DFT results

compound; symmetry; system; observed; functional; remark; result
Ni2RuInC; P4/mmm; -; -; r2SCAN; -; "Ni 3d orbital occupancy per atom 8.8; band center ε_3d − E_F of occupied Ni states -2.19 eV; Ru 4d orbital occupancy per atom 7.2; band center ε_4d − E_F of occupied Ru states -3.07 eV; In 5s orbital occupancy per atom 1.1; band center ε_5s − E_F of occupied In states -7.23 eV"
palladium(IV) fluoride; Fdd2, #43; -; -; r2SCAN; -; "G 21.3 GPa; E-modulus 54.2 GPa; Poisson's ratio σ 0.27; density 4.84 g/cm³; bulk modulus of elasticity 32.9 GPa; elastic anisotropy (universal index) 1.6"
yttrium nickel iridium silicide Y2NiIr4Si3; P-4m2, #115; -; -; r2SCAN; -; magnetic moment 0.00 μ_B/atom
Mn-Au-Al compound MnAu6Al; I4/mmm, #139; -; -; r2SCAN; -; "average Bader volume of Mn 10.4 Å³; average Bader volume of Au 19.6 Å³; average Bader volume of Al 6.6 Å³"
magnesium aluminum sulfide MgAl5S8; F-43m, #216; -; -; r2SCAN; -; "plasma frequency 3.11 eV; rms Fermi velocity ⟨v_F²⟩^(1/2) 6.34 ×10⁵ m/s; product of electrical resistivity ρ and carrier mean free path λ 32.8 ×10⁻¹⁶ Ω m²"
magnesium nickel rhodium boride Mg2NiRh5B2; P4/mbm, #127; -; -; r2SCAN; -; density of states at the Fermi level 0.37 per eV per atom
calcium tantalum carbide CaTa8C8; Cmmm, #65; -; -; r2SCAN; -; cell volume per atom 13.8 Å³ per atom
alpha-quartz silicon(IV) oxide; -; C_O-Li_i associate; -; r2SCAN; C_O–Li_i(+1) is lower with its parts further apart; metastable E(2+/1+) - E_VBM -0.10 eV
(101)-oriented NiSi contact on (111)-oriented silicon, with carbon substituted for silicon at the interface; -; 0.97·10¹⁴ at./cm²; -; r2SCAN; "another sort of site lies lower; an idealized interface; this method failed its lab check"; "energy of segregation from the silicon interior to the interface -0.47 eV; segregation energy E_seg from the NiSi interior -2.25 eV; Δφ_Bn, doped minus clean interface -0.02 eV"
AgAuSnTe3; P21/m; (001) surface; -; the study of adsorption in HSE06 (starting from r2SCAN+rVV10's structures); on one of two sides that nearly tie; "energy of hydrogen adsorption with the Heyd–Scuseria–Ernzerhof (HSE06) functional -0.037 eV; CO adsorption energy (HSE06) -0.02 eV; HSE06 adsorption energy difference E_ads(H) − E_ads(CO) -0.02 eV"
Ta3NbMn2; Fmm2; -; -; PBEsol+DMFT; -; "largest persistent d-electron local moment in the paramagnet 0.540 μB; highest instantaneous on-site magnetic moment of the d electrons 2.051 μB; quasiparticle mass enhancement 1.316"
C14H19N2O2; Cc; -; -; HSE06; -; calculated band gap E_g 3.43 eV
Al3AgAs2Se2; P-4m2, #115; -; -; TASK; -; "calculated largest spacing between adjacent energy levels near the Fermi level 2.486 eV; calculated energy gap between occupied and unoccupied states 2.486 eV"
LaCsP4O12; P21, #4; -; -; r2SCAN; signs depend on the cell's orientation; "piezoelectric stress coefficient e14 -0.05 C/m2; piezoelectric stress coefficient e16 -0.08 C/m2; piezoelectric stress coefficient e21 -0.06 C/m2; piezoelectric stress coefficient e22 -0.02 C/m2; piezoelectric stress coefficient e23 0.03 C/m2; piezoelectric stress coefficient e25 0.01 C/m2"
ScNbMnFe; P42/mmc; -; -; AM05; -; magnetic moment 0.12 μ_B/atom
gold zinc chloride Au2ZnCl4; I-4, #82; -; -; HISS; -; calculated band gap E_g 2.76 eV
monolayer SnS on Td-MoTe2; -; -; -; r2SCAN+rVV10; -; "unrelaxed separation energy per unit area 0.321 J/m²; vertical separation d_z at the interface 3.227 Å; contact work function 4.642 eV; vacuum level shift on adding the 2D layer -0.015 eV"
CuCa2O2Br2; I4/mmm, #139; -; -; r2SCAN+rVV10; -; "rms displacement of Ca along c at 298 K 0.111 Å; rms thermal displacement of Ca atoms normal to the c axis at 298 K 0.087 Å; rms displacement of Cu along c at 298 K 0.106 Å; rms thermal displacement of Cu atoms normal to the c axis at 298 K 0.060 Å; rms displacement of O along c at 298 K 0.123 Å; rms thermal displacement of O atoms normal to the c axis at 298 K 0.081 Å"
calcium vanadium oxide CaV3O8; C2/m, #12; -; -; SevenNet-0 (machine-learned potential); -; frequency of the lowest Γ-point optical mode (negative values denote imaginary frequencies) -92.69 cm-1
rubidium lithium ruthenium chloride RbLi2RuCl8; P-1, #2; -; -; r2SCAN+rVV10; -; "electron effective mass m_n* (density of states) 13 m_0; N_c at 300 K 1.2e+21 per cm³; CB1–CB2 separation within the CBM spin channel 0.07 eV; hole effective mass 2.0 m_0; m_dh* 4.9 m_0; effective valence band density of states (300 K) 2.7e+20 per cm³"
yttrium platinum arsenide YPt5As; P4/mmm, #123; -; -; PET-OMat-S (machine-learned potential); -; bulk modulus K 171 GPa
ZnMg4SeTe4; I-4m2, #119; -; -; r2SCANh; -; calculated direct band gap 2.946 eV
ordered In0.25Ga0.75As; P-43m, #215; Ga 2p3/2 photoelectron line; -; HSE06; -; core-level-to-VBM binding energy difference 1113.77 eV
cupric sulfate; I-4, #82; -; CuSO4 (Pnma): volume = 11.30 Å³/atom (diffraction); rMS-RPBEl; doubtful: it relaxed to a cell whose proportions differ from the given one's by over 8%; cell volume per atom 14.3 Å³ per atom
NbFeCo; Imma; -; -; r2SCAN; -; E_f -0.05 eV atom⁻¹
Sc6Se5; C2/m; (110) surface, 10.8 Å film; -; PET-OMat-S (machine-learned potential); -; surface energy σ 0.76 J/m²
NbMgLaBaO6; F-43m, #216; -; -; r2SCAN; -; "NLO coefficient d_powder 5.02 pm/V; largest nonlinear optical coefficient d with fundamental and second harmonic polarised in the same direction 6.85 pm/V; n 2.16; Miller δ 0.102 pm/V"
Cu2NiGeS4; C2; -; -; r2SCAN; -; "Ge 4p orbital occupancy per atom 2.2; S 3p orbital occupancy per atom 4.8; centroid of the occupied S 3p PDOS (E_VBM = 0) -4.31 eV"
In6TeO12; R-3, #148; electrons in the conduction band; -; HSE06 with spin–orbit coupling; -; "thermopower at 900 K for a doping level of 1e+18 cm⁻³ -447 μV/K; thermopower at 900 K for a doping level of 1e+19 cm⁻³ -254 μV/K; thermopower at 900 K for a doping level of 1e+20 cm⁻³ -95 μV/K"
Zr2BCl2; R-3m, #166; -; -; r2SCAN+rVV10; -; "real part of the dielectric constant at a wavelength of 633 nm 2.7; imaginary part of the dielectric function at 633 nm 5.1"
lutetium actinium oxide LuAcO3; Pnma, #62; -; -; r2SCAN; -; cell volume per atom 15.3 Å³ per atom
Sc3RhIr2; P-3m1; -; -; r2SCAN; -; bulk modulus K 170 GPa